First-principles data

ScAuSi (space group P63mc), element: Au | PBEsol, harmonic | ratio of the lowest phonon gap's upper edge to its lower (1 if there is no gap) by PBEsol 1.29 | zero-point energy by PBEsol 35.9 meV per atom | vibrational entropy at 298 K by PBEsol 95.4 J/(mol K) | mean frequency of Au's vibrations by PBEsol 90 cm⁻¹ | mean force constant of Au by PBEsol 121 N/m | root-mean-square displacement of Au along one axis at 0 K by PBEsol 0.0331 Å
diamond (C), P = 3 GPa | PBE | mean linear thermal expansion coefficient at 300 K 1.052 10⁻⁶/K | mean Grüneisen parameter at 300 K 0.758 | heat capacity at constant pressure at 300 K 6.306 J/(mol K) | entropy at 298.15 K 2.391 J/(mol K) [lab value: C (Fd-3m) at ambient pressure: standard entropy 2.4 J/(mol K) (298.15 K, evaluated table of thermochemical data); C (diamond, Fd-3m) at ambient pressure: linear thermal expansion coefficient 1 10⁻⁶/K (300 K, type IIa), Grüneisen parameter 1.1 (293 K, from expansion), heat capacity 6.11 J/(mol K) (300 K, type IIa)]
RbAgSe (space group P63/mmc), element: Ag | PBEsol, harmonic, at constant volume | harmonic heat capacity at 298 K by PBEsol 73.2 J/(mol K)
MgRuSb (space group P4/nmm) | r²SCAN, quasi-harmonic to first order, at constant pressure, with the electrons' part, if any | heat capacity at constant pressure at 300 K by r2SCAN 72.0 J/(mol K)